{"formula": "ZnAlPSe", "sg": "R3m", "xc": "HSE06", "high-frequency dielectric constant": 6.62, "optical refractive index": 2.57, "Δn": 0.027, "reflectance in the transparent region below the gap": 0.194, "αel [Å³ per formula unit]": 13.4}
{"formula": "Y(BH4)3", "sg": "Fm-3c", "case": "H vacancy", "xc": "DD-RSH-CAM", "charge-state transition level (0/1+) referenced to the VBM [eV]": 5.48, "charge-state transition level (0/1+) under the CBM [eV]": 2.69, "charge-state transition level (1-/0) referenced to the VBM [eV]": 6.86, "charge-state transition level (1-/0) under the CBM [eV]": 1.30}
{"formula": "Ag2PtF6", "sg": "R-3", "case": "under +1.5% shear between [1-100] and [0001]", "xc": "HSE06", "remark": "doubtful: it relaxed to a cell whose proportions differ from the given one's by over 8%", "calculated band gap [eV]": 4.4}
{"formula": "BaSrPd4Si2", "sg": "P-6m2", "xc": "r²SCAN", "modulus of the strontium nuclear quadrupole coupling e²Qq/h [MHz]": 53.9, "frequency of the uppermost Sr NQR line [MHz]": 8.99, "electric field gradient (EFG) Vzz at silicon nuclei [×10²¹ V/m²]": 3.31, "Si quadrupolar asymmetry parameter ηQ": 0.00}
{"formula": "TiPd8Al2", "sg": "C2/m", "xc": "r²SCAN", "V/N [Å³/atom]": 15}
{"formula": "AlCmO3", "sg": "R-3c", "case": "at T = 300 K", "xc": "r²SCAN", "phonon frequency below which 50% of the heat is carried for a grain size of 100 nm [cm^-1]": 213, "phonon frequency below which 90% of the heat is carried for a grain size of 100 nm [cm^-1]": 494}
{"formula": "Sr3Al2O6", "sg": "I4/mmm", "xc": "r²SCAN", "conduction-band effective mass parallel to the ab plane [m₀]": 0.55, "me* along c [m₀]": 1.3}
{"formula": "amorphous Ge10Sb24Se66", "xc": "r²SCAN+rVV10", "remark": "a learned potential made the glass", "electronic contribution to the dielectric constant": 9.19, "static relative permittivity": 19.5}
{"formula": "orthorhombic Ga2Se3", "xc": "r²SCAN + spin-orbit coupling", "remark": "The undoped crystal's own electrons and holes change the coefficient by 10 μV/K or more up to 10¹⁸ per cm³ at 900 K, and the second set's often at heavier doping and lower temperature too. Those values hang on the gap, and on giving electrons and holes the same relaxation time. r2SCAN usually makes a gap too narrow. HSE06 gives these bands a gap of 1.61 eV", "intrinsic σ/τ along the a axis at 600 K [×10¹⁸ per Ω m s]": 0.00016, "intrinsic σ/τ along the a axis at 900 K [×10¹⁸ per Ω m s]": 0.011, "intrinsic σ/τ along b at 600 K [×10¹⁸ per Ω m s]": 7.1e-05, "intrinsic σ/τ along b at 900 K [×10¹⁸ per Ω m s]": 0.0042, "c-axis electrical conductivity per relaxation time σ/τ of the undoped material at 600 K [×10¹⁸ per Ω m s]": 9.9e-05, "c-axis electrical conductivity per relaxation time σ/τ of the undoped material at 900 K [×10¹⁸ per Ω m s]": 0.0062}
{"formula": "m-HfO2", "case": "magnesium–fluorine complex (Mg_{Hf}–F_{i})", "xc": "HSE06", "remark": "Mg_Hf–F_i(-1) can rearrange into a lower defect; Mg_Hf–F_i can rearrange into a lower defect", "charge-state transition level (3-/1-) referenced to the VBM [eV]": 2.16, "charge-state transition level (3-/1-) under the CBM [eV]": 3.53}
{"formula": "Cr2Pd9Sb", "sg": "P4/mmm", "xc": "r²SCAN", "DOS at EF with SOC [per eV per atom]": 0.92}
{"formula": "Y5ZnTe4", "sg": "I4/m", "xc": "r²SCAN+rVV10", "elastic stiffness constant C16 [GPa]": 17.2}
{"formula": "MgCdPo2", "sg": "R3m", "xc": "r²SCAN+rVV10", "electric field gradient (EFG) Vzz at magnesium nuclei [×10²¹ V/m²]": 0.084, "Mg quadrupolar asymmetry parameter ηQ": 0.00, "modulus of the magnesium nuclear quadrupole coupling e²Qq/h [MHz]": 0.406, "frequency of the uppermost Mg NQR line [MHz]": 0.122, "electric field gradient (EFG) Vzz at cadmium nuclei [×10²¹ V/m²]": -0.189, "Cd quadrupolar asymmetry parameter ηQ": 0.00}
{"formula": "MgB2C2", "sg": "Cmce", "case": "vanadium substituting for magnesium, 8d site (0.15, 0, 0), growth conditions most favorable to the defect", "xc": "r²SCAN with HSE06 band edges", "ΔEf(q = +3) with the Fermi energy at the VBM [eV]": 1.32, "ΔEf(q = +2) with the Fermi energy at the VBM [eV]": 0.68, "ΔEf(q = +1) with the Fermi energy at the VBM [eV]": 0.68, "ΔEf(q = 0) with the Fermi energy at the VBM [eV]": 1.14, "ΔEf(q = -1) with the Fermi energy at the VBM [eV]": 3.00, "ΔEf(q = -2) with the Fermi energy at the VBM [eV]": 5.19}
{"formula": "ScNbSi", "sg": "P4/nmm", "case": "neutral niobium vacancy (V_{Nb}), periodic cell with 24 atoms", "xc": "r²SCAN", "remark": "doubtful: the average over energy may be far from the value at the Fermi level itself, and can even change the other way", "DOS near EF (about ±0.4 eV) [states/eV per atom]": 0.725}
{"formula": "CdZnTe2", "sg": "Pmm2", "case": "+2% biaxial strain parallel to (001)", "xc": "r²SCAN", "V/N [Å³/atom]": 32}
{"formula": "(001)-oriented LaTi2Ir2 surface", "sg": "I4/mmm", "case": "Ir termination above 2 Ti", "xc": "r²SCAN", "E_vac − EF [eV]": 3.9}
{"formula": "C10H13Br2N", "sg": "Fdd2", "xc": "r²SCAN+rVV10", "effective electron mass in the b direction [m₀]": 4.0, "me* along c [m₀]": 4.2, "me*[100] [m₀]": 10}
{"formula": "La10Os2I15", "sg": "P-1", "xc": "r²SCAN+rVV10", "energy separation to the next valence band of the same spin [eV]": 0.07}
{"formula": "stillwellite-type PrGeBO5", "sg": "P31", "xc": "r²SCAN", "root-mean-square displacement of oxygen along the c axis at 298 K [Å]": 0.078, "square root of the mean-square displacement (MSD) of O along an axis normal to c at 298 K [Å]": 0.093}
{"formula": "CsBaTiF6", "sg": "Imma", "xc": "r²SCAN+U", "Cs 5p electron count per atom (filled states)": 6.0, "band center ε_5p − E_VBM of occupied Cs states [eV]": -8.26, "Ba 5p electron count per atom (filled states)": 5.9, "band center ε_5p − E_VBM of occupied Ba states [eV]": -12.33, "Ti 3d electron count per atom (filled states)": 2.0, "band center ε_3d − E_VBM of occupied Ti states [eV]": -3.52}
{"formula": "Lu2CuO4", "sg": "I4/mmm", "xc": "r²SCAN+U, by a search for non-collinear orders", "net magnetic moment (non-collinear calculation) [μB per formula unit]": 0.00}
{"formula": "orthorhombic CsPbBr3", "sg": "Pnma", "xc": "HSEsol", "V/N [Å³/atom]": 39, "measured": "volume = 39.66 Å³/atom (293 K, diffraction)"}
{"formula": "In3BN2P2", "sg": "P3m1", "case": "-3.6% biaxial strain parallel to (0001)", "xc": "HSE06", "calculated band gap [eV]": 0.0}
{"formula": "Rb2NpO4", "sg": "I4/mmm", "xc": "r²SCAN", "energy above the convex hull [meV/atom]": 0.0, "cohesive energy Ec [eV atom⁻¹]": 5.17, "ρ_calc [g/cm³]": 6.02, "formation energy per atom including spin-orbit coupling [eV atom⁻¹]": -2.741}
{"formula": "I-42m Cu2CdGeTe4(001)/Pm-3m BaZrO3(100)", "xc": "r²SCAN+rVV10", "interfacial work of separation [J m-2]": 0.82, "shortest distance across the interface [Å]": 1.93, "interface dipole potential [eV]": 0.39}
{"formula": "Sr2MgCrN4", "sg": "Pmmn", "xc": "r²SCAN + spin-orbit coupling", "remark": "The undoped crystal's own electrons and holes change the coefficient by 10 μV/K or more up to 10¹⁸ per cm³ at 900 K, and the second set's often at heavier doping and lower temperature too. Those values hang on the gap, and on giving electrons and holes the same relaxation time. r2SCAN usually makes a gap too narrow. HSE06 gives these bands a gap of 1.97 eV", "intrinsic σ/τ along the a axis at 600 K [×10¹⁸ per Ω m s]": 9.2e-05, "intrinsic σ/τ along the a axis at 900 K [×10¹⁸ per Ω m s]": 0.0085, "intrinsic σ/τ along b at 600 K [×10¹⁸ per Ω m s]": 0.00011, "intrinsic σ/τ along b at 900 K [×10¹⁸ per Ω m s]": 0.0094, "c-axis electrical conductivity per relaxation time σ/τ of the undoped material at 600 K [×10¹⁸ per Ω m s]": 3.2e-05, "c-axis electrical conductivity per relaxation time σ/τ of the undoped material at 900 K [×10¹⁸ per Ω m s]": 0.0024}
{"formula": "RbFeF4", "sg": "P4/mmm", "xc": "r²SCAN+U", "B/G": 3.32, "P-wave velocity VP [km/s]": 4.57, "sound velocity vT (shear mode) [km/s]": 2.12, "mean sound speed [km/s]": 2.39, "Debye temp. [K]": 281, "minimum phonon thermal conductivity [W m⁻¹ K⁻¹]": 0.77}
{"formula": "chalcopyrite MgSnSb2", "case": "hole transport", "xc": "HSE06 + spin-orbit coupling", "thermopower at 300 K for a doping level of 1e+18 cm⁻³ [μV K⁻¹]": 394, "thermopower at 300 K for a doping level of 1e+19 cm⁻³ [μV K⁻¹]": 220, "thermopower at 300 K for a doping level of 1e+20 cm⁻³ [μV K⁻¹]": 88, "thermopower at 300 K for a doping level of 1e+21 cm⁻³ [μV K⁻¹]": 26}
{"formula": "TaNb2C3", "sg": "C2/m", "xc": "r²SCAN", "hyperbolic bandwidth [eV]": 0.00, "mean interband ε″ (800–2500 nm)": 18}
{"formula": "tetragonal TlInTe2", "case": "at T = 300 K", "xc": "r²SCAN+rVV10", "phononic part of the thermal conductivity for heat flow along the crystallographic a axis [W m⁻¹ K⁻¹]": 0.30, "LTC along the b-axis [W m⁻¹ K⁻¹]": 0.30, "κ_lat (c axis) [W m⁻¹ K⁻¹]": 0.99, "measured": "thermal conductivity = 0.5 W/(m K) (TlSe type), thermal conductivity = 0.5 W/(m K) (295 K)"}
{"formula": "Co2NiIr", "sg": "I-4m2", "xc": "r²SCAN", "mean interband ε″ (800–2500 nm)": 50}